crystal  space group  functional  result  experimental value
orthorhombic LaGe  Cmcm, No. 63  r²SCAN  energy above hull 11 meV/atom; cohesive energy 4.84 eV/atom; states at Fermi level 0.55 per eV per atom; unenhanced Sommerfeld coefficient 2.60 mJ/(mol K²); density 6.50 g/cm³  LaGe (Pnma): Sommerfeld coefficient 5 mJ/(mol K²) (from the heat capacity, on a single crystal)
monoclinic Sc<sub>5</sub>Pd<sub>2</sub>Pt<sub>5</sub>  C2/m, No. 12  r²SCAN  energy above hull 71 meV/atom; cohesive energy 5.86 eV/atom; states at Fermi level 0.48 per eV per atom; unenhanced Sommerfeld coefficient 13.7 mJ/(mol K²); density 11.28 g/cm³; formation energy with spin-orbit coupling -1.105 eV/atom  -
orthorhombic LiCa<sub>2</sub>Rh<sub>2</sub>  Immm, No. 71  r²SCAN  energy above hull 0.0 meV/atom; cohesive energy 3.65 eV/atom; states at Fermi level 0.36 per eV per atom; unenhanced Sommerfeld coefficient 4.20 mJ/(mol K²); density 4.74 g/cm³  -
orthorhombic NiPt  Pmmm, No. 47  r²SCAN  energy above hull 101 meV/atom; cohesive energy 5.20 eV/atom; states at Fermi level 1.20 per eV per atom; unenhanced Sommerfeld coefficient 5.66 mJ/(mol K²); density 16 g/cm³; formation energy with spin-orbit coupling -0.025 eV/atom  NiPt (P4/mmm): formation enthalpy -19 kJ/mol (298 K, calorimetry); Pt0.5Ni0.5 (alloy, disordered fcc, Fm-3m): Sommerfeld coefficient 12.81 mJ/(mol K²) (polycrystal, disordered, low-temperature specific heat)